Ge1 Pd1 [P213] by DFT-LDA => V/N 15 Å3/atom; vs experimental value: Ge1 Pd1 (Pnma): volume 15.75 Å³/atom (diffraction)
Br1 Cl5 Sc2 [P1] by rVV10 => V/N 27 Å3/atom
Au1 Ca2 Cu1 N1 [P4/mmm] by DFT-LDA => V/N 17 Å3/atom
K11Mn4O16 [I-42m] by r2SCAN+U => V/N 17 Å3/atom